cubic Al2Ni6Nb3 [#229]
functional: DFT-r2SCAN
absorption of a small sphere in water (400 to 700 nm): 12 μm²/μm³
absorption of a small sphere in water (700 to 1350 nm): 4.2 μm²/μm³

amorphous tantalum silicon germanium oxide (Ta0.74Si0.18Ge0.08O2.37)
functional: r2SCAN+rVV10
remark: a learned potential made the glass
electronic dielectric constant: 3.66
static dielectric constant: 13.1

monoclinic NiCoIr2 [#12]
functional: DFT-PBEsol
remark: without LO-TO splitting
highest zone-center phonon frequency: 265 cm⁻¹

B3 BeS, Li in an interstitial position
functional: r2SCAN with HSE06 band edges
transition level above valence band (+1/0): 3.99 eV
transition level below conduction band (+1/0): 0.10 eV

tetragonal Ir2NiYB [#123]
functional: DFT-r2SCAN
interband ε2 (0.5 eV): 26
interband ε2 (0.75 eV): 36
interband ε2 (1 eV): 24
interband ε2 (1.25 eV): 23
interband ε2 (1.5 eV): 23
interband ε2 (2 eV): 24

rhombohedral FrCmPo2 [#166]
functional: r2SCAN+rVV10
field gradient Vzz (Fr): -23.1 ×10²¹ V/m²
field gradient's asymmetry (Fr): 0.00
field gradient Vzz (Po): 0.141 ×10²¹ V/m²
field gradient's asymmetry (Po): 0.60

Hf2TiRu3Fe3Ge3 [Imm2]
functional: SevenNet-0 (machine-learned potential)
formation energy: -0.5 eV per atom

orthorhombic AgF3 [#62]
functional: DFT-r2SCAN
mean Bader charge (Ag): 1.65 e
mean Bader charge (F): -0.55 e

Mo4N2H [I-4m2]
functional: DFT-r2SCAN
formation energy: -0.2 eV per atom

Ti3AlC(100)/YF3(010) junction
functional: r2SCAN+rVV10
remark: this method failed a lab check: work of separation
work of separation: 0.80 J/m²

orthorhombic SnCuMg3 [#51]
functional: DFT-r2SCAN
unscreened plasma energy of free electrons: 6.58 eV
least unscreened plasma energy over polarisations: 5.49 eV
lowest plasmon: 12.07 eV
plasmonic quality −ε1/ε2 at 633 nm: 0.97
sunlight absorbed by an opaque piece: 21 %
daylight through a 10 nm film: 16 %

trigonal PuNaCl6 [#162]
functional: r2SCAN+rVV10
energy above hull: 102 meV/atom
cohesive energy: 3.39 eV/atom
density: 3.33 g/cm³
formation energy with spin-orbit coupling: -1.854 eV/atom

tetragonal MnTiSb [#129]
functional: DFT-r2SCAN
nearest neighbours (Mn–Sb): 2.77 Å
nearest neighbours (Ti–Sb): 2.84 Å

amorphous AlSiYON (32.3 at.% Al, 6.9 at.% Si, 3.9 at.% Y, 34.7 at.% O and 22.2 at.% N)
functional: r2SCAN+rVV10
remark: a learned potential made the glass
density: 3.29 g/cm³

monoclinic Al2Mg2BaN4 [#8], conduction-band electrons
functional: HSE06 with spin–orbit coupling
Seebeck coefficient at 600 K (doping 1e+18 per cm³): -593 μV/K
Seebeck coefficient at 600 K (doping 1e+19 per cm³): -396 μV/K
Seebeck coefficient at 600 K (doping 1e+20 per cm³): -207 μV/K
Seebeck coefficient at 600 K (doping 1e+21 per cm³): -70 μV/K

monoclinic LaPO4
functional: PBE+D3
lattice constant a: 6.510 Å
lattice constant b: 7.096 Å
lattice constant c: 8.294 Å
cell angle β: 126.36 degrees
expt.: a = 6.839, b = 7.075, c = 6.508 Å (monazite, P21/n setting, powder XRD, on the paper's own axes)

cubic Cu3SbS4 [#215]
functional: DFT-r2SCAN
absorption of a small sphere in water (400 to 700 nm): 9.5 μm²/μm³
absorption of a small sphere in water (700 to 1350 nm): 8.1 μm²/μm³

NbO2F [Ima2]
functional: DFT-r2SCAN
remark: signs depend on the cell's orientation
second-harmonic coefficient (d33): 35.3 pm/V
second-harmonic coefficient (d32): 5.82 pm/V
second-harmonic coefficient (d31): 5.48 pm/V

cubic Cs2SiH6 [#225], neutral Cs monovacancy, supercell size: 36 atoms
functional: HISS
calculated widest gap near the Fermi level: 3.676 eV
calculated gap between filled and empty levels: 0.000 eV
net spin moment of the cell: 1 μB
largest spin moment on one atom: 0.035 μB

TiNi2Ga on BeTe(110)
functional: r2SCAN with HSE06 band edges
remark: this method failed its lab check
electron barrier: 1.57 eV
hole barrier: 0.84 eV

Cu2CdGeTe3Se [Cm], Zr on Cu's site
functional: the study of a defect (r2SCAN+rVV10, along one configuration coordinate)
width of the defect's emission band at half its height, at 300 K: 0.19 eV
defect's Huang-Rhys factor: 8.7

CdSTe (Te content 56.25%)/GaSb heterostructure on GaSb(110)
functional: HSE06 with spin–orbit coupling
hole barrier from the first layer into the second: -0.999 eV
calculated first layer's gap: 1.251 eV
calculated second layer's gap: 0.593 eV

tetragonal In5Ti2 [#127]
functional: DFT-r2SCAN
log moment slope with log volume: 2.14
hydrostatic bulk modulus: 79.3 GPa

tetragonal Ga3Pt4Ba2Si [#115]
functional: DFT-r2SCAN
resistivity times mean free path along worst axis: 56.5 ×10⁻¹⁶ Ω m²